Calculated properties

In36ReTe18Se17 (P3m1)
functional: r²SCAN+rVV10
V/N: 32 Å³ per atom

potassium strontium uranium telluride (K3Sr2UTe6) (C2/m)
functional: r²SCAN+rVV10
V/N: 38 Å³ per atom

scandium hafnium nitride (Sc3Hf5N8) (R-3m)
functional: DFT (r2SCAN)
V/N: 11 Å³ per atom

RhAg2F8 (C2/m)
functional: SevenNet-0 (machine-learned potential)
V/N: 15 Å³ per atom

Ca4N2ClI (P-6m2), -3% uniaxial strain along [11-20]
functional: DFT (LDA)
V/N: 19 Å³ per atom

intermetallic VTi2W3 (P4/mmm)
functional: DFT (r2SCAN)
V/N: 15 Å³ per atom

cesium palladium fluoride (Cs2PdF6) (Fm-3m)
functional: SCAN+rVV10
V/N: 19 Å³ per atom
experimental value: volume 20.25 Å³/atom (diffraction)

TaNbCN (C2)
functional: DFT-PBEsol
V/N: 11 Å³ per atom

fcc Al
functional: rVV10
V/N: 16 Å³ per atom
experimental value: volume 16.60 Å³/atom (diffraction)

intermetallic Y3Zn2Ga (P-3m1)
functional: HSEsol
V/N: 22 Å³ per atom

BaPtGaPbGe (Aem2)
functional: HSE12s
V/N: 24 Å³ per atom

ZnNiP2S6 (P21)
functional: r²SCAN+rVV10
V/N: 19 Å³ per atom

Ca2LaGeN (P4/mbm)
functional: DFT (r2SCAN)
V/N: 23 Å³ per atom

intermetallic Co2IrAl3 (P4/mmm)
functional: DFT (r2SCAN)
V/N: 12 Å³ per atom

AgNCO (P21/m)
functional: HSE06+D3
V/N: 16 Å³ per atom
experimental value: volume 14.89 Å³/atom (diffraction)

KAgF6 (R-3m), at 1.5 GPa
functional: DFT (r2SCAN)
V/N: 14 Å³ per atom

Sr2La2Ag2SeS5 (Cm)
functional: SevenNet-0 (machine-learned potential)
V/N: 26 Å³ per atom

Pd2O2F3 (C2/c)
functional: DFT (r2SCAN)
V/N: 11 Å³ per atom

sodium beryllium arsenide (NaBeAs) (P4/nmm)
functional: DFT (r2SCAN)
V/N: 17 Å³ per atom
experimental value: NaBeAs (P63/mmc): volume 18.85 Å³/atom (diffraction)

potassium oxide (KO) (P-6m2)
functional: DFT-PBEsol
V/N: 18 Å³ per atom
experimental value: KO (Cmce): volume 19.10 Å³/atom (diffraction)

CO (Pnma)
functional: HSE06+D3
V/N: 23 Å³ per atom

potassium magnesium phosphide (KMgP7) (P212121)
functional: DFT (r2SCAN)
V/N: 26 Å³ per atom

Pu3Pb (P4mm)
functional: DFT (r2SCAN)
V/N: 27 Å³ per atom
experimental value: Pu3Pb (Pm-3m): volume 26.57 Å³/atom (diffraction)

B2 ScRu (Pm-3m)
functional: DFT (r2SCAN)
V/N: 16 Å³ per atom
experimental value: volume 16.43 Å³/atom (diffraction)